DFT results

| compound | symmetry | system | method | volume [Å³/atom] | lab value |
|---|---|---|---|---|---|
| CuIrRhZr | Pmmm | - | r2SCAN | 14.9 | - |
| CuSr₂F₆ | Cmce | uniaxial [100] strain of +0.5% | PBEsol | 14.8 | unstrained CuSr2F6 (Cmce): volume 14.88 Å³/atom (diffraction) |
| TiCr₃K₃O₈ | R3̄m | - | r²SCAN+U | 12.7 | - |
| Ni₄EuB | P6/mmm | - | r2SCAN | 12.5 | - |